Calculated properties

Pd<sub>6</sub>In<sub>2</sub>BiSb (space group P-6m2) by optPBE-vdW → volume per atom 20.2 Å3/atom
GaMoF<sub>6</sub> (space group R-3) by r2SCAN+U → volume per atom 12.7 Å3/atom
Hf<sub>3</sub>Co<sub>6</sub>AlIn<sub>2</sub> (space group Immm) by r2SCAN meta-GGA → volume per atom 14.5 Å3/atom
InSnTe<sub>3</sub> (space group P-31m) by HSE06+D3(BJ) → volume per atom 32.1 Å3/atom
Pt7Cu (space group Fm-3m), -1% uniaxial strain along [111] by MEAM (force field) → volume per atom 14.7 Å3/atom [experiment: unstrained Pt7Cu (Fm-3m): volume 14.77 Å³/atom (diffraction)]
SrCu2In5 (space group C2/m) by HSE03 → volume per atom 23.4 Å3/atom
GaS (space group P63/mmc), started as NiAs type by PET-OMat-S (machine-learned potential) → volume per atom 18.9 Å3/atom
YPS (space group Fd-3m) by HSE06 hybrid DFT → volume per atom 10.0 Å3/atom [experiment: Y2Si2O7 (C2/m): volume 12.91 Å³/atom (100 K, diffraction)]
ordered NiSe<sub>0.25</sub>S<sub>0.75</sub> (space group P-6m2) by r2SCAN meta-GGA → volume per atom 14.6 Å3/atom
MgZnNi4O8 (space group C2/m) by r2SCAN+U → volume per atom 10.1 Å3/atom
ordered Hf<sub>3</sub>Sn<sub>1.5</sub>Si<sub>0.5</sub>O<sub>10</sub> (space group P2/c) by HSE06 hybrid DFT → volume per atom 11.6 Å3/atom
Mg<sub>3</sub>CoPd<sub>12</sub> (space group P4/mmm) by r2SCAN meta-GGA → volume per atom 14.9 Å3/atom
Ni<sub>2</sub>RuGa<sub>3</sub> (space group P4/mmm) by r2SCAN meta-GGA → volume per atom 12.5 Å3/atom
CdGaBiTe (space group R3m) by PET-OMAD-S (machine-learned potential) → volume per atom 32.9 Å3/atom
TiMnSn (space group P6<sub>3</sub>/mmc) by r2SCAN meta-GGA → volume per atom 17.6 Å3/atom
Ba<sub>4</sub>O<sub>3</sub> (space group R-3m) by optB86b-vdW → volume per atom 25.6 Å3/atom